Q: What does HSE06 give for hexagonal BiMg<sub>3</sub>N (P6<sub>3</sub>/mmc, No. 194)?
A: The calculated smallest direct gap is 1.17 eV and the calculated band gap including spin-orbit coupling is 0.74 eV.

Task: estimate the HSE06 result for stillwellite-type BGeO<sub>5</sub>Pr (P3<sub>1</sub>, No. 144) (remark: 4f levels left out).
Answer: calculated smallest direct gap 6.06 eV

Q: What does HSE06 give for tetragonal BiMgO<sub>6</sub>Sb (P4<sub>2</sub>nm, No. 102)?
A: The calculated smallest direct gap is 1.79 eV and the calculated band gap including spin-orbit coupling is 1.83 eV.

Task: estimate the HSE06, corrected for spin-orbit coupling result for 2H-WSe2 (P63/mmc).
Answer: calculated smallest direct gap 1.74 eV
Experimentally, it has a smallest direct gap of 1.62 eV (300 K, piezoreflectance).

Q: What does GW (G0W0@r²SCAN) give for orthorhombic As<sub>2</sub>GeK<sub>2</sub> (Ibam, No. 72)?
A: The calculated smallest direct gap is 2.09 eV, the QP weight at the VBM is 0.75, the quasiparticle weight at the conduction band minimum is 0.77, the calculated band gap including spin-orbit coupling is 1.97 eV and the calculated minimum direct band gap with spin-orbit coupling is 2.09 eV.

Q: What does r²SCAN0 give for antifluorite ORb<sub>2</sub> (Fm-3m, No. 225)?
A: The calculated smallest direct gap is 4.37 eV.

Task: estimate the r²SCANh result for orthorhombic LiO<sub>3</sub>Ta (Pnma, No. 62).
Answer: calculated smallest direct gap 4.07 eV, calculated band gap including spin-orbit coupling 4.07 eV, theoretical density 7.79 g/cm^3 and energy relative to competing phases 113 meV/atom
Measurements on LiO3Ta (R3c) find a smallest direct gap of 4.9 eV (298 K) and an optical gap of 4.64 eV (single crystal, optical absorption). Measurements on LiO3Ta (trigonal, R3c) find a density of 7.454 g/cm³ (298 K, X-ray density).

Q: What does r2SCAN give for GaTiSbO6 (P42nm)?
A: The calculated smallest direct gap is 2.12 eV and the calculated band gap including spin-orbit coupling is 2.12 eV.

Task: estimate the rev-vdW-DF2 result for monoclinic C<sub>4</sub>I<sub>5</sub>K<sub>4</sub>Pt<sub>2</sub>Rb<sub>5</sub> (C2/m, No. 12).
Answer: calculated smallest direct gap 1.05 eV

Q: What does HSE06 give for rhombohedral BiNa<sub>6</sub>O<sub>6</sub>Rb (R-3m, No. 166)?
A: The calculated smallest direct gap is 2.68 eV, the calculated band gap including spin-orbit coupling is 2.68 eV and the calculated minimum direct band gap with spin-orbit coupling is 2.71 eV.

Q: What does HSE06+D3 give for orthorhombic GaISb (Pnna, No. 52)?
A: The calculated smallest direct gap is 1.68 eV, the theoretical density is 5.44 g/cm^3 and the energy relative to competing phases is 81 meV/atom.

Q: What does HSE06 give for monoclinic Ba<sub>6</sub>F<sub>26</sub>Zn<sub>7</sub> (C2/m, No. 12)?
A: The calculated smallest direct gap is 7.10 eV and the calculated band gap including spin-orbit coupling is 6.98 eV.

Q: What does r2SCAN give for tetragonal NaCdScF<sub>6</sub> (P4<sub>2</sub>nm)?
A: The calculated smallest direct gap is 6.19 eV.

Task: estimate the HSE06 result for Cs2KRuCl6 (Fm-3m).
Answer: calculated smallest direct gap 2.19 eV

Task: estimate the HSE06 result for orthorhombic BaCuO<sub>3</sub>Sr (Imm2, No. 44).
Answer: calculated smallest direct gap 3.23 eV

Task: estimate the HSE06 result for MnP4O12 (P21).
Answer: calculated smallest direct gap 2.69 eV